crystal	space group	system	method	cell volume per atom [Å³ per atom]	experiment
Cu16Mg7FeO32	C2, No. 5	-	r2SCAN+U	11.2	-
Cs2AgGaF6	Fm-3m, No. 225	-	DFT-r2SCAN	17.0	-
Ti2Zr2O	P4/mmm, No. 123	-	LAK	17.4	-
dichromium boride	I4/mcm, No. 140	-	DFT-HSE06	9.1	volume = 9.67 Å³/atom (diffraction)
β-platinum diiodide	P21/c, No. 14	-	DFT-r2SCAN	34.9	-
Na3HPo	Pm-3m	-	DFT-r2SCAN	22.3	-
TiTe3O8	Ia-3	-	DFT-r2SCAN	14.1	volume = 13.73 Å³/atom (diffraction)
Ba2ZrTiO6	P4/mmm, No. 123	-	LDA+U	13.4	-
RbInS2	C2/c, No. 15	-	r2SCAN+D4	29.7	volume = 29.33 Å³/atom (diffraction)
Y2TiSnO7	Imma	-	r2SCAN+rVV10	12.2	-
Cu2In	Cmcm, No. 63	8 GPa	DFT-PBEsol	13.8	-
Zr2CrAu	P4/mmm, No. 123	-	MACE-MPA-0 (machine-learned potential)	18.6	-
Sr2AuSb	Amm2, No. 38	-	DFT-PBEsol	30.9	-
Sr5Cr3F19	P1	-	r2SCAN+U	13.7	-
Ta2Nb3W	Cmmm, No. 65	-	DFT-r2SCAN	17.6	-
Sc4RhAu2Ga	R-3m	at 4.5 GPa	PET-MAD-S 1.6 (machine-learned potential)	17.8	-
V3Al	P63/mmc, No. 194	-	MACE-MPA-0 (machine-learned potential)	14.0	-
Na2AgBi3ZrS8	C2/m, No. 12	-	DFT-HSE06	24.3	-
Ir5CuAl4	P4/mmm	-	DFT-PBEsol	13.3	-
CeNi2Al3	P6/mmm, No. 191	-	DFT (LDA)	15.4	-
YRhIrB2	I-4m2, No. 119	-	DFT-r2SCAN	13.9	-
Lu3Ga3Mo2O12	Ia-3d	-	r2SCAN+U	11.9	-
Heusler TiMnCo2	Fm-3m	-	DFT-r2SCAN	12.5	-
SrCa2Al6	P6/mmm, No. 191	-	DFT-r2SCAN	24.2	-